Calculated properties

LuHBr2 (No. 160) | vdW-DF-cx | density: 6.70 g cm⁻³
Nowotny–Juza LiZnN | HSE06@PBE | calculated bandgap energy: 1.94 eV [measured: band gap = 1.98 eV (photoacoustic spectroscopy)]